According to r²SCAN, a-SiO₂/largely crystalline HfO₂ with a mixed TaO_x–PO_x layer (75% Ta, 25% P) (remark: a learned potential made the glass) has a ΔVt of -0.209 V, an extra thickness of 3.463 Å and a formation energy per cation from the crystalline oxide of -0.118 eV.
According to r2SCAN+U, FeYbF₆ in R-3 has a theoretical min. direct gap of 1.12 eV.
At the r2SCAN+U level, elpasolite CeKCs₂F₆ shows a distance to the convex hull of 12 meV atom⁻¹ and a crystal density of 4.12 g/cm³.
At the r2SCAN+rVV10 level, Tl₂LiNaCl₈ in I-4 shows a nearest-neighbour bond length d(Tl–Cl) of 2.46 Å, a nearest-neighbour bond length d(Li–Cl) of 2.60 Å and a nearest-neighbour bond length d(Na–Cl) of 2.72 Å.
According to r²SCAN, Ga₂Zn₂Au₂Ca in R-3m has a N(EF) including spin-orbit coupling of 0.31 per eV per atom.
According to r2SCAN+U, weberite-type GaNiNa₂F₇ has an E(VB) − E(VB−1) in the spin channel of the valence-band maximum of 0.16 eV.
According to r²SCAN, Zn₂Cd₃Te₅ in I-4m2 has an average volume per atom of 32 A^3/atom.
At the r²SCAN level, ThNiAl in P-62m shows an electron–phonon coupling constant times mean square phonon energy of 85.6 meV² and an Allen-Dynes logarithmic average frequency ωln calculated with the r2SCAN functional of 11.8 meV.
At the HSE06 level, the inner-shell 1s electrons of C atoms in Ta₄C₃N in Pm-3m shows a binding energy with respect to EF of 282.84 eV.
According to r2SCAN+rVV10 with HSE06 band edges, O on N's site in C6H5Cu2N5 in P21/c (site 4e at 0.29 0.06 0.78, in equilibrium with the phases into which the crystal would decompose) (remark: further charges may be stable) has a defect formation energy ΔHD,q (q = +1, EF = EV) of -0.07 eV, a defect formation energy ΔHD,q (q = 0, EF = EV) of 1.94 eV and a defect formation energy ΔHD,q (q = -1, EF = EV) of 5.52 eV.
At the r²SCAN level, Pt₄B (10-11) in R-3m (2 Pt termination above B) shows an E_vac − EF of 5.4 eV.
According to r²SCAN, Zr₄YO₉ in P1 has a net spin moment of 0.1 μ_B/atom.
At the r²SCAN level, In₂IrRh in Pmmm shows a N(EF) including spin-orbit coupling of 0.30 per eV per atom.
At the r²SCAN level, InY₂Si₂ in P4/mbm (remark: metallic, and in good metals electrons carry most of the heat) shows a Pugh's ratio B/G of 1.51, a longitudinal sound velocity of 5.26 km s⁻¹, a shear-wave speed cs of 3.12 km s⁻¹, an average sound speed v_avg of 3.45 km s⁻¹, a TD of 368 K and a κph,min of 0.82 W/m-K.
According to r2SCAN+rVV10 with HSE06 band edges, Sb on Sn's site in Ag2SnSe2S in Cmc21 (remark: further charges may be stable) has a zero-phonon line energy E_ZPL for capture of an electron by the defect with charge +1 of 0.51 eV, a relaxation energy E_rel (electron capture, initial charge +1) of 0.37 eV, a ⟨ħω⟩ (e⁻ capture, initial q = +1) of 24 meV and a classical energy barrier to non-radiative electron capture by the defect in charge state +1 of 0.01 eV.
At the r²SCAN level, MgTi2MnIr2Ga2 in P-4m2 shows an electric field gradient Vzz at Ga of 1.03 ×10²¹ V/m², a quadrupole asymmetry parameter for gallium of 0.88, a modulus of the gallium nuclear quadrupole coupling e²Qq/h of 4.26 MHz and a highest NQR transition frequency for Ga of 2.39 MHz.
At the HSE06 level, Ga₂Mn₂S₅ in P-3m1 shows a theoretical min. direct gap of 1.79 eV. Experimentally, it has a smallest direct gap of 1.92 eV (powder, diffuse reflectance).
According to r2SCAN+rVV10, AgKSe in P4/nmm has an elastic tensor component C11 of 60.9 GPa, an elastic tensor component C12 of 14.5 GPa, an elastic tensor component C13 of 25.4 GPa, an elastic tensor component C33 of 53.7 GPa, an elastic tensor component C44 of 11.9 GPa and an elastic tensor component C66 of 18.1 GPa.
At the HSE06+BSE level, IF5 in Cmc21 (+3% biaxial strain in the (001) plane, other dimensions held) shows an Eb^exc of the direct-exciton ground state of 3.107 eV, an excitation energy of the lowest-lying bright excitonic state of 3.553 eV and a BSE refractive index at 589 nm of 1.581.
According to r2SCAN + spin-orbit coupling, mobile electrons in HgTlCl₃ in Pnma has a Seebeck coefficient at room temperature and a carrier concentration of 1e+18 cm⁻³ of -554 uV/K, a Seebeck coefficient at room temperature and a carrier concentration of 1e+19 cm⁻³ of -356 uV/K and a Seebeck coefficient at room temperature and a carrier concentration of 1e+20 cm⁻³ of -169 uV/K.
According to r2SCAN with HSE06 band edges, interstitial O in zircon-type ErPO₄ has a zero-phonon line energy E_ZPL for capture of an electron by the defect with charge 0 of 4.35 eV, a relaxation energy E_rel (electron capture, initial charge 0) of 3.81 eV, a ⟨ħω⟩ (e⁻ capture, initial q = 0) of 103 meV, a lower bound on the Huang–Rhys factor S for electron capture in charge state 0 of 36.9 and a classical energy barrier to non-radiative electron capture by the defect in charge state 0 of 0.02 eV.
At the AM05 level, Ta2GaSi in R3m shows a theoretical electronic band gap of 0.0 eV.
At the r²SCAN level, InZnAg₆ in R-3 shows a bare plasma frequency ωpl of 7.61 eV, an RMS Fermi velocity of 11.2 ×10⁵ m/s, a product of resistivity and mean free path of 10.1 ×10⁻¹⁶ Ω m², an ωp,min of 7.08 eV, a Drude plasma energy (maximum over directions) of 7.86 eV and a best-axis ρλ of 9.47 ×10⁻¹⁶ Ω m².
At the r²SCAN level, YNi4Al8 in I4/mmm shows an Y-4d N(EF) per eV per Y atom of 0.56, a Ni-3d N(EF) per eV per Ni atom of 0.44 and an Al-3p N(EF) per eV per Al atom of 0.19.
At the r2SCAN+rVV10 level, PuNp₂Tl₃Se₆ in C2/m shows an average volume per atom of 30 A^3/atom.
At the rVV10 level, a two-dimensional structure of MoWS₂Se₂ in P2/m (layer count 1) shows a cleavage energy Ecl of 0.5 J m⁻².
According to r²SCAN, VNiGa in I4mm has a per-atom electron population of the occupied V(3d) states of 4.0, an occupied V 3d band center relative to the Fermi level of -1.77 eV, a per-atom electron population of the occupied Ni(3d) states of 8.9, an occupied Ni 3d band center relative to the Fermi level of -2.26 eV, a per-atom electron population of the occupied Ga(4s) states of 1.1 and an occupied Ga 4s band center relative to the Fermi level of -7.55 eV.
According to HSE06, PtMn₃S₈ in R-3m has a theoretical Eg (1L) of 1.20 eV.
According to r2SCAN with HSE06 band edges, Sc/O-terminated diamond (100) (remark: this method failed its lab check) has a ΦBn of 2.90 eV and a ΦBp of 2.40 eV.
According to HSE06, the Ba–F complex (Ba_{Hf}–Fᵢ) in m-HfO₂ (remark: Ba_Hf–F_i can rearrange into a lower defect; the host may rearrange around Ba_Hf(0); the host may rearrange around F_i(0); F_i can rearrange into a lower defect) has an association energy (Ba_{Hf} (q = 0) + Fᵢ (q = 0) -> (Ba_{Hf}–Fᵢ) (q = 0), isolated defects minus complex) of 1.49 eV.
According to r²SCAN, orthorhombic Ag₈SiS₆ has an electric field gradient Vzz at Si of 0.59 ×10²¹ V/m² and a quadrupole asymmetry parameter for silicon of 0.51.
At the r2SCAN+U+rVV10 level, MnRb₂GeBr₆ in Fm-3m shows an electron effective mass for density of states calculations of 0.83 mₑ, a conduction band effective density of states Nc at room temperature of 1.9e+19 cm⁻³, a separation between the lowest conduction band and the next one of the same spin of 0.68 eV, a mh of 1.2 mₑ, a valence-band density-of-states effective mass of 2.4 mₑ and a valence band effective density of states Nv at room temperature of 9.1e+19 cm⁻³.